Crystal, Symmetry, System, expt., Method, Remark, Result
NaTlO2, R-3m, at 4.5 GPa, -, GGA-PBEsol, -, lowest optical phonon at the zone centre (negative if imaginary) 153.5 cm⁻¹; mean lattice thermal conductivity at 300 K 6.918 W/(m K); lattice thermal conductivity across the c axis at 300 K 7.954 W/(m K); lattice thermal conductivity along the c axis at 300 K 4.847 W/(m K); mean lattice thermal conductivity at 300 K with a single isotope of each element 6.929 W/(m K)
intermetallic Zr2Co, "I4/mcm, no. 140", no spin, "Zr2Co (tetragonal CuAl2-type, I4/mcm): bulk modulus = 100 GPa (303 K, high-pressure synchrotron XRD)", r²SCAN, -, bulk modulus 121 GPa
KNi2S3 (potassium nickel sulfide), "R-3m, no. 166", -, -, r²SCAN, -, density 3.45 g/cm³; energy above competing phases 13 meV/atom; cohesive energy 3.92 eV/atom
Pb2ZrGeO6, "Amm2, no. 38", -, -, r²SCAN, -, static dielectric constant 49.0
ScAlN2 (scandium aluminum nitride), "P4/nmm, no. 129", -, -, GGA-PBEsol, -, volume 9.9 Å³ per atom
ZnTe co-doped with 10^17.35 cm⁻³ Li and 10^20.7 cm⁻³ S and grown at 1000 °C with an anion share of 1, -, -, -, VASP (PBEsol), "in holes, at the solubility limit", log10 of the doping limit per cm³ 20.49
RbPt2Te3 (rubidium platinum telluride), "R-3m, no. 166", -, -, GGA-PBE, -, volume 33.2 Å³ per atom
Li5Mn4O10 (lithium manganese oxide), "P1, no. 1", -, -, r2SCAN+U, -, density 4.11 g/cm³; energy above competing phases 48 meV/atom
InGaSSe, P3m1, "sheet, 4 layers", -, PBE+D3(BJ), -, cleavage energy 0.30 J/m²
Pb2PdCl6 (lead palladium chloride), "P21/c, no. 14", -, -, HSE06+D3, -, volume 24.9 Å³ per atom
Tl3OI, "P63/mmc, no. 194", -, -, an optimally tuned hybrid with spin-orbit coupling, -, calculated band gap 1.87 eV
zirconium monoarsenide (ZrAs), "Fm-3m, no. 225", -, -, anisotropic Eliashberg theory in PBEsol, -, superconducting temperature by anisotropic Eliashberg theory 6.1 K